DFT results

tetragonal CuAlGeS₄ (space group I4̄); DFT (r2SCAN); average volume per atom 20.4 Å^3/atom
monoclinic Hf₂TaSe₄Te₂ (space group C2/m); HSE06+D3(BJ); average volume per atom 24.0 Å^3/atom
rhombohedral CsLi₂SbBr₆ (space group R3̄); optB88-vdW; average volume per atom 34.5 Å^3/atom
MnAl (space group Pm-3m), +2% biaxial strain in the (111) plane; DFT-PBEsol; average volume per atom 12.7 Å^3/atom
orthorhombic TaPt (space group Pmma); PET-OMat-S (machine-learned potential); average volume per atom 16.5 Å^3/atom
rhombohedral F (space group R3̄m), pressure: 4 GPa; vdW-DF2; average volume per atom 11.6 Å^3/atom
hexagonal TaNbCN (space group P6₃mc); MS1; average volume per atom 11.1 Å^3/atom
tetragonal VFeCo₄Ga₂ (space group I4₁/amd); DFT (r2SCAN); average volume per atom 11.6 Å^3/atom
trigonal Pt₉AlGa₂ (space group P3̄m1); PET-OMat-S (machine-learned potential); average volume per atom 15.2 Å^3/atom
Ti3NiGa2C (space group Fd-3m); DFT (r2SCAN); average volume per atom 13.1 Å^3/atom
hexagonal HfO (space group P6̄2m); DFT (r2SCAN); average volume per atom 12.4 Å^3/atom
Ca3NF3 (space group P21/m); DFT (LDA); average volume per atom 14.5 Å^3/atom
rhombohedral Ca₃Ta₃MoN₈ (space group R3̄m); DFT (r2SCAN); average volume per atom 12.5 Å^3/atom
cubic Co₇Al (space group Fm3̄m), (001)-plane biaxial strain: +2.25%; MEAM (force field); average volume per atom 12.1 Å^3/atom
triclinic C₉H₂₀Cl₂N₂O₅Pt (space group P1̄); r²SCAN+rVV10; average volume per atom 9.1 Å^3/atom
orthorhombic LiNd₂HO₃ (space group Immm); DFT (r2SCAN); average volume per atom 11.6 Å^3/atom
cubic MgTiPdZn (space group F4̄3m); DFT (r2SCAN); average volume per atom 15.7 Å^3/atom
palmierite-type Sr₃V₂O₈, (0001)-plane biaxial strain: +1.5%; CHGNet 0.3.0 (machine-learned potential); average volume per atom 15.0 Å^3/atom [expt.: unstrained Sr3V2O8 (R-3m): volume = 14.10 Å³/atom (diffraction)]
tetragonal YMnPtP₂ (space group I4̄m2); MACE-MPA-0 (machine-learned potential); average volume per atom 15.4 Å^3/atom
tetragonal RuIr₈ (space group I4/mmm), uniaxial [100] strain of -1.5%; MACE-MPA-0 (machine-learned potential); average volume per atom 14.2 Å^3/atom
cubic Au (space group Fm3̄m), (111)-plane biaxial strain: -1.5%; r²SCAN+rVV10; average volume per atom 17.2 Å^3/atom [expt.: unstrained Au (Fm-3m): volume = 16.96 Å³/atom (diffraction)]
hexagonal Ta₃Ru₂In₃ (space group P6̄2m); DFT (LDA); average volume per atom 17.5 Å^3/atom
orthorhombic TiV₂RuN₂ (space group Imm2); DFT (r2SCAN); average volume per atom 10.9 Å^3/atom
monoclinic Sb₂Se₃S (space group Cm); rVV10; average volume per atom 27.6 Å^3/atom